When LiCuO (I4/mmm) is calculated with DFT-r2SCAN, the formation enthalpy is -1.3 eV per atom. Experiment gives LiCuO (I4/mmm) a formation enthalpy of -391.1 kJ/mol (powder, 298 K, HCl solution calorimetry at room temperature).

When a random alloy of CaRu$_{0.5}$Sn$_{0.5}$O$_{3}$ (Pnma) is calculated with DFT-r2SCAN, the formation enthalpy is -2.3 eV per atom.

When Hf$_{2}$CdC (R$\bar{3}$m) is calculated with DFT-r2SCAN, the formation enthalpy is -0.7 eV per atom.

We ran DFT (LDA) on CaCu$_{2}$C$_{2}$ (Fddd) (remark: doubtful: it includes the strain energy of another functional's geometry) and found that its formation enthalpy is 0.6 eV per atom.

When O3-NaScO2 (R-3m) is calculated with r2SCAN+rVV10, the formation enthalpy is -3.2 eV per atom.

We ran OFR2 on Sc$_{3}$Ru$_{2}$Co (Cmmm) (remark: doubtful: it includes the strain energy of another functional's geometry) and found that its formation enthalpy is -0.5 eV per atom.

When Pd3Pt3GeSi2 (P-6) is calculated with LAK, the formation enthalpy is -0.6 eV per atom.

When ordered In$_{0.5}$GaAl$_{0.5}$Se$_{3}$ (C2/c) is calculated with r2SCAN+rVV10, the formation enthalpy is -0.7 eV per atom.